Computed values

Experimentally, Fe (Im-3m) at ambient pressure has a Grüneisen parameter of 1.7 (298 K, from compiled expansion). Experimentally, Fe (bcc (alpha), Im-3m) at ambient pressure has a linear thermal expansion coefficient of 11.7 10⁻⁶/K (298 K). Experimentally, Fe (α, Im-3m) at ambient pressure has a standard entropy of 27.28 J/(mol K) (298 K). Experimentally, Fe (α, bcc, Im-3m) at ambient pressure has a heat capacity of 25.1 J/(mol K) (298 K).
Task: estimate the DFT-LDA result for Fe (iron) in Fm-3m, cubic (at p = 2.5 GPa) (remark: doubtful).
Answer: orientation-averaged linear thermal expansion coefficient α<sub>L</sub>(300 K) 8.161 ×10⁻⁶ K⁻¹, average Grüneisen parameter at 300 K 2.120, isobaric heat capacity at 300 K 23.99 J/(mol K) and absolute entropy at 298.15 K 25.36 J/(mol K)

Q: What does PET-OMAD-S (machine-learned potential) give for Ru<sub>2</sub>AlSn intermetallic in P4/mmm, tetragonal?
A: The orientation-averaged linear thermal expansion coefficient α<sub>L</sub>(300 K) is 9.207 ×10⁻⁶ K⁻¹, the average Grüneisen parameter at 300 K is 2.107, the isobaric heat capacity at 300 K is 94.00 J/(mol K) and the absolute entropy at 298.15 K is 117.12 J/(mol K).

Q: What does DFT (PBEsol) give for Sc<sub>7</sub>Ti intermetallic in P-6m2, hexagonal?
A: The orientation-averaged linear thermal expansion coefficient α<sub>L</sub>(300 K) is 8.638 ×10⁻⁶ K⁻¹, the average Grüneisen parameter at 300 K is 0.885, the isobaric heat capacity at 300 K is 200.00 J/(mol K) and the absolute entropy at 298.15 K is 268.96 J/(mol K).

Q: What does DFT (PBEsol) give for antiperovskite Sc3InC in Pm-3m?
A: The orientation-averaged linear thermal expansion coefficient α<sub>L</sub>(300 K) is 7.968 ×10⁻⁶ K⁻¹, the average Grüneisen parameter at 300 K is 1.269, the isobaric heat capacity at 300 K is 110.20 J/(mol K) and the absolute entropy at 298.15 K is 130.70 J/(mol K).

Task: estimate the PET-OMAD-S (machine-learned potential) result for Mg<sub>4</sub>Pt<sub>3</sub>AuSb<sub>4</sub> (magnesium platinum gold antimonide) in P-43m, cubic.
Answer: orientation-averaged linear thermal expansion coefficient α<sub>L</sub>(300 K) 12.77 ×10⁻⁶ K⁻¹, average Grüneisen parameter at 300 K 1.810, isobaric heat capacity at 300 K 290.8 J/(mol K) and absolute entropy at 298.15 K 443.4 J/(mol K)

Task: estimate the DFT (PBEsol) result for ScAl<sub>3</sub>B<sub>8</sub> (scandium aluminum boride) in P6/mmm, hexagonal.
Answer: orientation-averaged linear thermal expansion coefficient α<sub>L</sub>(300 K) 8.688 ×10⁻⁶ K⁻¹, average Grüneisen parameter at 300 K 1.663, isobaric heat capacity at 300 K 193.1 J/(mol K) and absolute entropy at 298.15 K 141.7 J/(mol K)

Task: estimate the r2SCAN meta-GGA result for Si<sub>2</sub>Se<sub>3</sub>S in C2, monoclinic.
Answer: orientation-averaged linear thermal expansion coefficient α<sub>L</sub>(300 K) 10.04 ×10⁻⁶ K⁻¹, average Grüneisen parameter at 300 K 0.523, isobaric heat capacity at 300 K 130.80 J/(mol K) and absolute entropy at 298.15 K 178.44 J/(mol K)

Task: estimate the r2SCAN meta-GGA result for In<sub>2</sub>Te<sub>5</sub> (diindium pentatelluride) in I4/m, tetragonal.
Answer: orientation-averaged linear thermal expansion coefficient α<sub>L</sub>(300 K) 12.47 ×10⁻⁶ K⁻¹, CTE perpendicular to c at 300 K 13.28 ×10⁻⁶ K⁻¹, c-axis coefficient of thermal expansion (CTE) at 300 K 10.86 ×10⁻⁶ K⁻¹, average Grüneisen parameter at 300 K 0.533, isobaric heat capacity at 300 K 171.71 J/(mol K) and absolute entropy at 298.15 K 332.78 J/(mol K)

Task: estimate the PET-OMAD-S (machine-learned potential) result for InPd in Pm-3m.
Answer: orientation-averaged linear thermal expansion coefficient α<sub>L</sub>(300 K) 18.29 ×10⁻⁶ K⁻¹, average Grüneisen parameter at 300 K 2.943, isobaric heat capacity at 300 K 50.98 J/(mol K) and absolute entropy at 298.15 K 86.60 J/(mol K)

In the lab, BaSe (Fm-3m) shows a standard entropy of 89.6 J/(mol K) (298 K).
Task: estimate the DFT (PBEsol) result for rocksalt barium selenide (BaSe) in Fm-3m, cubic.
Answer: orientation-averaged linear thermal expansion coefficient α<sub>L</sub>(300 K) 13.92 ×10⁻⁶ K⁻¹, average Grüneisen parameter at 300 K 1.459, isobaric heat capacity at 300 K 49.84 J/(mol K) and absolute entropy at 298.15 K 91.42 J/(mol K)

Task: estimate the PET-OMAD-S (machine-learned potential) result for half-Heusler SnPtTi.
Answer: orientation-averaged linear thermal expansion coefficient α<sub>L</sub>(300 K) 7.671 ×10⁻⁶ K⁻¹, average Grüneisen parameter at 300 K 1.644, isobaric heat capacity at 300 K 71.34 J/(mol K) and absolute entropy at 298.15 K 101.70 J/(mol K)

Q: What does PET-OMAD-S (machine-learned potential) give for LaY2InN in P4/mmm?
A: The orientation-averaged linear thermal expansion coefficient α<sub>L</sub>(300 K) is 9.269 ×10⁻⁶ K⁻¹, the average Grüneisen parameter at 300 K is 1.311, the isobaric heat capacity at 300 K is 118.45 J/(mol K) and the absolute entropy at 298.15 K is 188.05 J/(mol K).